Computed values

RuMo₂V₃ (space group P4/mmm) was studied in DFT-r2SCAN, where its cell volume per atom equals 14 A^3/atom.
Within rVV10, Hf₂S₃Te (space group P3m1) is found to have a cell volume per atom of 25 A^3/atom.
Within DFT-r2SCAN, Rh₉Y₃B₂As (space group P-3m1) is found to have a cell volume per atom of 16 A^3/atom.
IrRhLaP₂ (space group P4/nmm) was studied in DFT-r2SCAN, where its cell volume per atom equals 17 A^3/atom.
Within DFT-r2SCAN, In₄Mg₄Sr (space group P4₂/nmc) is found to have a cell volume per atom of 27 A^3/atom.
Within r²SCAN+U, NbTiSr₂O₆ (space group C2/m) is found to have a cell volume per atom of 13 A^3/atom.
Within DFT-PBEsol, GaIn₃PAs₃ (space group Cm) (-2% biaxial strain in the (001) plane) is found to have a cell volume per atom of 25 A^3/atom.
Within GFN1-xTB (tight binding), Al2PAs (space group R-3m) is found to have a cell volume per atom of 17 A^3/atom.
Within DFT-r2SCAN, Cs3RbAs4H4 (space group P1) is found to have a cell volume per atom of 29 A^3/atom.
Within vdW-DF-C09, Cd₅SSe₂Te₂ (space group I4mm) is found to have a cell volume per atom of 24 A^3/atom.
niobium pentoxide (space group P2₁2₁2₁) was studied in DFT-r2SCAN, where its cell volume per atom equals 15 A^3/atom. In the lab, Nb2O5 (C2/c) shows a volume of 11.91 Å³/atom (diffraction).
γ-uranium trioxide (space group I4₁/amd) was studied in DFT-r2SCAN, where its cell volume per atom equals 15 A^3/atom. In the lab, UO3 (Pm-3m) shows a volume of 18.06 Å³/atom (diffraction).
Cu₂Ni₄Te₃O₁₂ (space group P-1) was studied in r²SCAN+U, where its cell volume per atom equals 13 A^3/atom.
4H-Mn₂SrBaO₆ was studied in r²SCAN+U, where its cell volume per atom equals 12 A^3/atom.
Rh₁₂Ti₃Sc (space group P4/mmm) was studied in DFT-r2SCAN, where its cell volume per atom equals 14 A^3/atom.
Within DFT-r2SCAN, Mn4SnSb3 (space group P-6m2) is found to have a cell volume per atom of 21 A^3/atom.
Within SevenNet-0 (machine-learned potential), Mg₂SbAs₃ (space group C2) is found to have a cell volume per atom of 26 A^3/atom.
Within r²SCAN+rVV10, ScAuTe₃ (space group R-3m) is found to have a cell volume per atom of 29 A^3/atom.
Ag₅W (space group R32) was studied in AM05, where its cell volume per atom equals 16 A^3/atom.
Within r²SCAN+rVV10, Hg₄MgSe₅ (space group I-4m2) is found to have a cell volume per atom of 28 A^3/atom.
strontium oxide (space group Pm-3m) was studied in DFT-r2SCAN, where its cell volume per atom equals 15 A^3/atom. In experiments on SrO (Fm-3m), the volume is 17.01 Å³/atom (diffraction).
In₄La₂CaSr (space group R-3m) was studied in DFT-r2SCAN, where its cell volume per atom equals 31 A^3/atom.
Within DFT-PBEsol, Al₃Ga₅Sb₄As₄ (space group Amm2) (+3% uniaxial strain along [100]) is found to have a cell volume per atom of 26 A^3/atom.
Within r²SCAN+D3(BJ)-ATM, Cu₄Si (space group I4/m) (+1% uniaxial strain along [110]) is found to have a cell volume per atom of 11 A^3/atom.
Within DFT-r2SCAN, Rh₂Y₃Si₃ (space group Cmcm) is found to have a cell volume per atom of 19 A^3/atom.
orthorhombic palladium disulfide was studied in HSE06+D3, where its cell volume per atom equals 18 A^3/atom. Experimentally, it has a volume of 18.99 Å³/atom (diffraction).
Within DFT-r2SCAN, Hf4MnRh3 (space group P4/mmm) is found to have a cell volume per atom of 17 A^3/atom.
titanium oxyfluoride (space group C222₁) was studied in r²SCAN+rVV10, where its cell volume per atom equals 12 A^3/atom.
Sn₂Cu₃O₅ (space group Cmc2₁) was studied in HSE06+D3, where its cell volume per atom equals 11 A^3/atom.
Within MACE-MPA-0 (machine-learned potential), SnPdCu₄ (space group C2) is found to have a cell volume per atom of 14 A^3/atom.
Within DFT-r2SCAN, ZnNiZrSc (space group F-43m) is found to have a cell volume per atom of 17 A^3/atom.
LaPd2Al4 (space group Pnma) was studied in DFT-r2SCAN, where its cell volume per atom equals 19 A^3/atom.